In experiments on ZrFe2 (Fd-3m), the ordered moment is 0.32 μB (for Zr, opposite to the moments of iron, at 4.2 K, by polarised neutron diffraction, on a single crystal) and the ordered moment is 2.11 μB (for Fe, leaving out a diffuse negative magnetisation, at 4.2 K, by polarised neutron diffraction, on a single crystal).
Q: What does r²SCAN+D4 give for C15 ZrFe₂?
A: The μ_spin(Zr) is 0.71 Bohr magnetons and the μ_spin(Fe) is 2.49 Bohr magnetons.